| Compound | Case | Theory | Volume [Å³ per atom] | measured |
|---|---|---|---|---|
| CuAu-ordered CuInS2 | uniaxial [110] strain of +0.5% | r²SCAN | 21.2 | unstrained CuInS2 (I-42d): volume = 21.04 Å³/atom (diffraction) |